Calculated properties

compound, space group, case, experimental value, functional, remark, result
Y4Bi2Se9, P-1, on the lattice of Bi2Sb4Se9, -, HSE06+D3(BJ), -, calculated smallest direct gap 2.338 eV; hole mass (harmonic mean over directions) 1.093 m_e
K12Hg2BiTe5, R3m, -, -, r²SCAN+rVV10, -, density 3.43 g/cm³; energy above competing phases 14 meV/atom; cohesive energy 2.37 eV/atom
LaLu0.5Rh0.5O3, Pnma, random alloy, -, r2SCAN, -, mean nearest neighbour distances (Lu–O) 2.18 Å; mean nearest neighbour distances (Rh–O) 2.08 Å
Mn2InSbO6, R3, cell parameters taken from Mg2InSbO6, -, HSE06, -, calculated band gap 1.64 eV
YZr7, Fm-3m, -, -, r2SCAN, -, mean Bader basin volume (Y) 18.0 Å³; mean Bader basin volume (Zr) 25.0 Å³
BiGa4Mo4Sb3Se20, P1, spin-unpolarized, -, r²SCAN+rVV10, -, volume 24.9 Å³/atom
Mg14ZrCu, Amm2, -, -, r2SCAN, -, nearest neighbours (Mg–Cu) 2.86 Å; nearest neighbours (Mg–Mg) 2.94 Å; nearest neighbours (Mg–Zr) 3.04 Å
ordered Ge1.5Si1.5C2, Imm2, +1.5% [010]/[100] shear strain, -, r²SCAN+D3(BJ), -, calculated band gap 0.00 eV
Zr0.35Si0.33Ti0.32O2 glass, -, -, -, r²SCAN with HSE06's shift, a learned potential made the glass, calculated Tauc gap 4.329 eV; refractive index at 633 nm 2.007
bismuth selenobromide, Pnma, -, -, r²SCAN+rVV10, -, nearest neighbours (Bi–Se) 2.73 Å; nearest neighbours (Bi–Br) 3.06 Å
CuSn4, Ccce, uniaxial strain ε = -2% along [010], -, r2SCAN, without LO-TO splitting, highest zone-center phonon frequency 155 cm-1
Ag6Se2F, C2/m, -, -, r2SCAN, -, "electrons per atom (filled shells, Ag 4d) 9.9; band centre from the Fermi level (filled shells, Ag 4d) -4.36 eV; electrons per atom (filled shells, Se 4p) 4.8; band centre from the Fermi level (filled shells, Se 4p) -3.54 eV; electrons per atom (filled shells, F 2p) 5.7; band centre from the Fermi level (filled shells, F 2p) -4.77 eV"
TlMnSbI6, P312, -, -, r²SCAN + spin-orbit coupling, -, magnetic anisotropy constant -0.041 MJ/m³; magnetic anisotropy energy -0.094 meV per magnetic atom
K2N3, Fdd2, -, -, r²SCAN+rVV10, -, reflectance (450 nm) 14 %; reflectance (550 nm) 25 %; reflectance (633 nm) 36 %; reflectance (650 nm) 38 %
ytterbium orthovanadate, I41/amd, -, band gap 3.79 eV (optical absorption), r²SCAN0, -, calculated band gap 5.68 eV
Ba2Ge, Pnma, -, -, r2SCAN, -, shear modulus 12 GPa; Young's modulus 32 GPa
MgIn6Sn5, Cmmm, -, -, r2SCAN, -, field gradient Vzz (Mg) 0.38 ×10²¹ V/m²; field gradient's asymmetry (Mg) 0.27; quadrupole coupling size (Mg) 1.81 MHz; highest NQR line (Mg) 0.534 MHz
Pd5Te6, C2/m, -, -, r2SCAN, -, nearest neighbours (Pd–Te) 2.66 Å
BaLa2BeO5, P21/c, -, -, r2SCAN, -, elastic constant (C46) 3.6 GPa
aluminum monotelluride, P63/mmc, -, -, r2SCAN, -, formation energy -0.21 eV/atom
AgCrVO4, P1, -, -, r²SCAN+U, -, calculated band gap 1.33 eV
alumina, Pmc21, -, "Al2O3 (phase not stated): cohesive energy 3076 kJ/mol (298 K, standard enthalpy of atomisation); Al2O3 (α (corundum), R-3c): density 3.97 g/cm³ (298 K)", r2SCAN, -, density 2.86 g/cm³; cohesive energy 6.38 eV/atom
Rb2Ca2USe6, C2/m, -, -, r²SCAN+rVV10 shifted to the HSE06 gap, -, calculated onset above band gap 0.40 eV; onset of direct absorption at 10 per μm 2.62 eV; direct absorption at 589 nm 0.00 per μm; efficiency of an ideal solar cell 0.5 μm thick by direct absorption 13.8 %
Sc4V2O9, P-3c1, -, -, r²SCAN+U, -, mean Bader basin volume (Sc) 8.4 Å³; mean Bader basin volume (V) 8.2 Å³; mean Bader basin volume (O) 13.1 Å³